crystal	symmetry	method	r2SCAN band gap without spin-orbit coupling [eV]	experimental value
Pb$_3$BaCl$_8$	I4/mmm	DFT (r2SCAN)	3.73	-
γ-Ag2WO4	Fd-3m	DFT (r2SCAN)	2.11	band gap 3.21 eV (powder, diffuse reflectance)
AsSeBr	P2$_1$/m	DFT (r2SCAN)	1.23	-
PdGeTe$_3$	C2/m	DFT (r2SCAN)	0.30	-
BiSiTe$_3$	P$\bar{3}$1m	DFT (r2SCAN)	0.97	BiSiTe3 (R-3): band gap 0.25 eV (infrared absorption edge)
Na$_3$YC$_3$O$_9$	Ama2	DFT (r2SCAN)	5.71	-
Nb12WO33	C2	DFT (r2SCAN)	2.50	-
Hg$_3$Rb$_4$Cl$_{10}$	I4/mmm	DFT (r2SCAN)	0.43	-